Simulation summary

At the PET-OMAD, anharmonic (SCPH), at 300 K, on a structure that the potential relaxed and DFT didn't level, CaIn5O8 (space group F-43m) (temperature: 300) shows an equilibrium volume at room temperature (SCPH, MLIP) of 14.38 Å^3/atom and a lattice vibrational entropy at room temperature (SCPH, ML force field) of 321 J/(mol K). At the PET-OMat, anharmonic (SCPH), at 300 K, on a structure that the potential relaxed and DFT didn't level, MnFeO$_2$ (space group I$\bar{4}$2d, no. 122) (temperature: 300) shows an equilibrium volume at room temperature (SCPH, MLIP) of 13.89 Å^3/atom and a lattice vibrational entropy at room temperature (SCPH, ML force field) of 105.2 J/(mol K). According to PET-MAD, anharmonic (SCPH), at 300 K, on a structure that the potential relaxed and DFT didn't, RbZn$_2$Sb$_2$ (space group I4/mmm, no. 139) (temperature: 300) has an equilibrium volume at room temperature (SCPH, MLIP) of 29.41 Å^3/atom and a lattice vibrational entropy at room temperature (SCPH, ML force field) of 234.5 J/(mol K). At the PET-OMAD, anharmonic (SCPH), at 300 K, on a structure that the potential relaxed and DFT didn't level, Na$_4$CdOF$_4$ (space group P4/mmm, no. 123) (temperature: 300) shows an equilibrium volume at room temperature (SCPH, MLIP) of 12.96 Å^3/atom and a lattice vibrational entropy at room temperature (SCPH, ML force field) of 265 J/(mol K). According to PET-OMAD, anharmonic (SCPH), at 300 K, on a structure that the potential relaxed and DFT didn't, BaZrN$_2$ (space group P4/nmm, no. 129) (temperature: 300) has an equilibrium volume at room temperature (SCPH, MLIP) of 18.01 Å^3/atom and a lattice vibrational entropy at room temperature (SCPH, ML force field) of 104.0 J/(mol K). At the PET-OMAD, anharmonic (SCPH), at 300 K, on a structure that the potential relaxed and DFT didn't level, ZnSc2B6 (space group #191) (temperature: 300) shows an equilibrium volume at room temperature (SCPH, MLIP) of 9.65 Å^3/atom and a lattice vibrational entropy at room temperature (SCPH, ML force field) of 127.8 J/(mol K). According to PET-MAD, anharmonic (SCPH), at 300 K, on a structure that the potential relaxed and DFT didn't, NaCl-type CdSe (temperature: 300) has an equilibrium volume at room temperature (SCPH, MLIP) of 23.39 Å^3/atom and a lattice vibrational entropy at room temperature (SCPH, ML force field) of 91.0 J/(mol K). When CdSe (P63mc) is measured, the volume is 28.05 Å³/atom (diffraction) and the standard entropy is 80.3 J/(mol K) (298 K). According to PET-MAD, anharmonic (SCPH), at 300 K, on a structure that the potential relaxed and DFT didn't, Ba$_3$SrO$_4$ (space group Pm$\bar{3}$m, no. 221) (temperature: 300) has an equilibrium volume at room temperature (SCPH, MLIP) of 20.65 Å^3/atom and a lattice vibrational entropy at room temperature (SCPH, ML force field) of 272.0 J/(mol K). At the PET-OMAD, anharmonic (SCPH), at 300 K, on a structure that the potential relaxed and DFT didn't level, CdZn(CN$_2$)$_2$ (space group I2$_1$2$_1$2$_1$, no. 24) (temperature: 300) shows an equilibrium volume at room temperature (SCPH, MLIP) of 14.80 Å^3/atom and a lattice vibrational entropy at room temperature (SCPH, ML force field) of 164.0 J/(mol K). According to PET-MAD, anharmonic (SCPH), at 300 K, on a structure that the potential relaxed and DFT didn't, Ti$_4$Co$_7$Si$_6$ (space group Im$\bar{3}$m, no. 229) (temperature: 300) has an equilibrium volume at room temperature (SCPH, MLIP) of 12.19 Å^3/atom and a lattice vibrational entropy at room temperature (SCPH, ML force field) of 386 J/(mol K). According to PET-OMAD, anharmonic (SCPH), at 300 K, on a structure that the potential relaxed and DFT didn't, Sr$_3$Bi$_2$As$_2$ (space group Fdd2, no. 43) (temperature: 300) has an equilibrium volume at room temperature (SCPH, MLIP) of 31.97 Å^3/atom and a lattice vibrational entropy at room temperature (SCPH, ML force field) of 331.8 J/(mol K). According to PET-OMAD, anharmonic (SCPH), at 300 K, on a structure that the potential relaxed and DFT didn't, Zn$_2$SiO$_4$-I (temperature: 300) has an equilibrium volume at room temperature (SCPH, MLIP) of 12.54 Å^3/atom and a lattice vibrational entropy at room temperature (SCPH, ML force field) of 132.3 J/(mol K). As measured, it has a volume of 12.46 Å³/atom (diffraction) and a standard entropy of 31.4 cal/(mol K) (willemite, 298 K).